Formula & Space group & Case & Theory & Remark & Result & experiment \\
\hline
TaTiSr$_2$O$_6$ (111) & Fm$\bar{3}$m & - & r²SCAN+rVV10 & - & work function 3.23 eV & - \\
FeSi$_4$As$_4$ & P1 & - & DFT-r2SCAN & signs depend on the cell's orientation & electrons' part of the Pockels coefficient (r53) -0.31 pm/V; electrons' part of the Pockels coefficient (r12) 0.14 pm/V; electrons' part of the Pockels coefficient (r32) 0.08 pm/V; electrons' part of the Pockels coefficient (r62) -0.10 pm/V; electrons' part of the Pockels coefficient (r11) 0.25 pm/V; electrons' part of the Pockels coefficient (r31) -0.32 pm/V & - \\
In$_2$Pd$_8$Se & P4/mmm & - & DFT-r2SCAN & - & bulk modulus 152 GPa & - \\
YAuZnIn & F-43m & - & DFT-r2SCAN & - & shear modulus 27.5 GPa; Young's modulus 74.8 GPa; Poisson ratio 0.36; density 9.50 g/cm³; hydrostatic bulk modulus 88.5 GPa; universal anisotropy index 0.89 & - \\
Pd2Co3In2 & C2/m & - & DFT-PBEsol & - & lowest optical phonon at the zone centre (negative if imaginary) 82.05 cm⁻¹ & - \\
BaCuAmO$_5$B & P4bm & - & DFT-r2SCAN & - & net magnetic moment 0.00 μB/atom & - \\
Al$_6$PtSi$_2$ & P$\bar{6}$2m & - & MACE-MPA-0 (machine-learned potential) & - & lowest optical phonon at the zone centre (negative if imaginary) 57.95 cm⁻¹ & - \\
GaMgLiO$_3$ & Imm2 & - & MACE-MPA-0+D3(BJ) (machine-learned potential) & - & bulk modulus 156 GPa & - \\
GdBr2Cl & #12 & - & r²SCAN+rVV10 & - & exfoliation energy 9.2 meV/Å²; exfoliation energy 50 meV/atom; exfoliation energy from a better stacking 9.5 meV/Å²; layer ionisation energy 7.98 eV; layer electron affinity 4.22 eV & - \\
CsTmCdTe3 & Cmcm & on the r2SCAN+rVV10 structure & G0W0@r²SCAN & 4f levels left out & computed band gap 2.89 eV & band gap 2.01 eV (orthorhombic) \\
Ag$_2$PtIrLa$_4$ & P2/m & - & DFT-r2SCAN & - & volume 29.1 Å³/atom & - \\
Ga$_2$Zr$_6$C & P2$_1$/c & - & DFT-r2SCAN & - & volume 19.8 Å³/atom & - \\
TiSnF6 & Fm-3m & - & DFT-r2SCAN & - & distance to the next valence band 2.69 eV & - \\
Sc4Ru2LiCu & P4/mmm & 1 + 1 superlattice & DFT-PBEsol & - & volume 16.5 Å³/atom & - \\
Al$_{10}$PtBa$_3$O$_{20}$ & C2/m & hole carriers & HSE06 + spin-orbit coupling & - & Seebeck coefficient at 900 K (doping 1e+18 per cm³) 711 μV/K; Seebeck coefficient at 900 K (doping 1e+19 per cm³) 512 μV/K; Seebeck coefficient at 900 K (doping 1e+20 per cm³) 312 μV/K; Seebeck coefficient at 900 K (doping 1e+21 per cm³) 94 μV/K & - \\
FeSc$_2$Mg & P4/mmm & (001) in-plane biaxial strain of -2% & DFT (LDA) & - & energy relative to the unstrained cell 5.751 meV/atom; mean in-plane stress, positive in tension -2.657 GPa & - \\
niccolite (nickel monoarsenide) & - & - & r²SCAN with the coupling to phonons & - & Sommerfeld coefficient γ in r2SCAN, with any correction for spin-orbit coupling 3.11 mJ/(mol K²) & - \\
Heusler AlNbNi$_2$ & - & - & r²SCANh & - & lattice constant a 5.932 Å & a = 5.974 Å (Cu2MnAl type) \\
RhCaF$_6$ (01$\bar{1}$2) & R$\bar{3}$ & - & DFT-r2SCAN & - & surface energy 0.30 J/m2 & - \\
SnZnP$_2$O$_7$ & P$\bar{1}$ & - & DFT-r2SCAN & - & nearest neighbours (P–O) 1.51 Å; nearest neighbours (Zn–O) 2.00 Å; nearest neighbours (Sn–O) 2.11 Å & - \\
AlMnFe$_2$ (001) & I4mm & terminated by MnAl over 2 Fe and, on the other side, terminated by 2 Fe over MnAl & DFT-r2SCAN & - & mean surface energy 2.26 J/m²; mean tensile surface stress averaged over directions 0.5 N/m & - \\
Sb$_2$SSe$_2$ & R3m & nanosheet, thickness of 3 layers & rVV10 & - & cleavage energy 0.44 J/m2 & - \\
UMo2O8 & Pban & - & r²SCAN+U & - & energy above hull 0.0 meV/atom; density 6.07 g/cm³ & UMo2O8 (sedovite): density 4.2 g/cm³ \\
BiLi$_2$Rb$_4$Sb & Amm2 & [001] axis strained uniaxially by +3% & DFT-r2SCAN & without LO-TO splitting & highest zone-center phonon frequency 415 cm-1 & - \\
copper(I) tetracyanoborate & P$\bar{4}$3m & uniaxial strain ∥ [001]: -4.5%, transverse dimensions constant & DFT-PBEsol & - & computed smallest direct gap 3.506 eV & - \\
MgSrBaAsP & Cmc2$_1$ & - & r²SCAN+rVV10 & - & nearest neighbours (Mg–P) 2.60 Å; nearest neighbours (Mg–As) 2.80 Å; nearest neighbours (Sr–P) 2.99 Å; nearest neighbours (Ba–P) 3.17 Å & - \\
Ba7Ga32SnO56 & C2 & no spin & DFT-r2SCAN & - & formation energy -2.24 eV/atom & - \\
Mn$_2$La$_3$S$_6$Cl & P2$_1$ & - & DFT-r2SCAN & - & shear modulus 26 GPa; Young's modulus 64 GPa & - \\
Zr$_8$C$_3$N$_4$ & C2/m & neutral antisite C on the N sublattice (site 3 of 3), 30 atoms per supercell & DFT-PBEsol & - & density of states within about 0.4 eV of the Fermi level 0.245 states/eV per atom & - \\
NiRh4Pt4 & I4/mmm & - & r²SCAN + spin-orbit coupling & - & spin magnetisation 0.47 T & - \\
PtNi & P2/m & - & DFT-r2SCAN & - & largest spin moment within a sphere 1.12 μB & Ni0.5Pt0.5 (alloy, Fm-3m): ordered moment 0.28 μB (for Ni, magnetic diffuse neutron scattering) \\
AgBSe$_2$ & I$\bar{4}$2d & substitutional As on the Se site & r²SCAN, against HSE06's band edges & - & defect's acceptor level, above the valence-band top 0.94 eV; defect's deepest level, from the nearer band edge 0.94 eV & - \\